DFT results

NaZrBr4 in P2/m, #10 was studied in HSE06 hybrid DFT, where its calculated band-gap energy equals 1.29 eV.
As measured, Zn2SiO4 (willemite, R-3) has a band gap of 5.4 eV. Within HSE06 hybrid DFT, Zn2SiO4 in P-3m1 is found to have a calculated band-gap energy of 4.35 eV.
As measured, Sb2O3 (Pccn) has an optical gap of 3.3 eV (orthorhombic). valentinite (antimony sesquioxide) was studied in DD-r²SCANH, where its calculated band-gap energy equals 3.91 eV.
Within HSEsol, CsKCd2As2 in P4mm is found to have a calculated band-gap energy of 0.68 eV.
Within DFT (PBEsol), Y6ScGaN8 in P2/m, #10 ((001) biaxial strain, ε = +1.5%) is found to have a calculated band-gap energy of 0.22 eV.
Within r2SCAN meta-GGA, Dy3Sc2S7 in C2/m, #12 (remark: 4f levels left out) is found to have a calculated band-gap energy of 0.00 eV.
Within HSE06 hybrid DFT, RbCd4P2As in R-3m, #166 (+1.5% biaxial strain parallel to (0001), zero out-of-plane strain) is found to have a calculated band-gap energy of 0.46 eV.
Experimentally, ZnP2 (P41212) has a band gap of 2.1 eV (single crystal, indirect gap). tetragonal zinc diphosphide was studied in HSE06 hybrid DFT, where its calculated band-gap energy equals 2.12 eV.
The (10-10) surface of CaAg2Ga in R-3m (7.8 Å film) was studied in HISS, where its calculated band-gap energy equals 0.00 eV.
Rb2NpO3 in Cmc21 was studied in HSE06 hybrid DFT, where its calculated band-gap energy equals 2.62 eV.
CuH4WNTe4 in I-4 was studied in r²SCAN+D3(BJ), where its calculated band-gap energy equals 0.80 eV.
A random alloy of Ga1.75Rh0.25Se3 in Cc was studied in HSE06 hybrid DFT, where its calculated band-gap energy equals 0.73 eV.
As measured, unstrained MgSe (zincblende, F-43m) has a band gap of 4.0 eV. Within HISS+SOC, B3 magnesium selenide (sheared by +2.25% between the [001] and [110] axes) is found to have a calculated band-gap energy of 3.88 eV.
In experiments on bulk Ta2Co (C16, I4/mcm), the band gap is 0 eV (a metal, no gap). Ta2Co (100) in I4/mcm, #140 (12.1 Å thick) was studied in DFT (PBEsol), where its calculated band-gap energy equals 0.00 eV.
Within r²SCAN+rVV10, CsSeS3 in P1, #1 is found to have a calculated band-gap energy of 1.38 eV.
In experiments on RhP (phase not stated), the band gap is 0 eV (a metal, no gap). RhP (rhodium monophosphide) in Pnma, #62 was studied in PBEsol+DMFT, where its calculated band-gap energy equals 0.00 eV.
Within r²SCAN+rVV10, Y3PTe2 in P-3m1, #164 is found to have a calculated band-gap energy of 0.00 eV.
Tl2IF5 in P-1 was studied in HSE06 hybrid DFT, where its calculated band-gap energy equals 3.34 eV.
Within HSE06 hybrid DFT, La3ZnN3 in P4/mmm, #123 is found to have a calculated band-gap energy of 0.00 eV.
YAgCr2O8 in I-4, #82 was studied in HSE06 hybrid DFT, where its calculated band-gap energy equals 2.47 eV.
Within HISS, RbCdClBr2 in P2_1/m, #11 ((001) biaxial strain, ε = +1.5%) is found to have a calculated band-gap energy of 4.82 eV.
Within HSE06 hybrid DFT, CoNi3Cu4 in I4/mmm, #139 (under 15 GPa) is found to have a calculated band-gap energy of 0.00 eV.
Measurements on TiS3 (P21/m) find a band gap of 1.0 eV. Within HSE06 hybrid DFT, TiS3 in P21/m is found to have a calculated band-gap energy of 1.08 eV.
Within r²SCAN+U, LaScNpO6 in P-31c, #163 is found to have a calculated band-gap energy of 2.74 eV.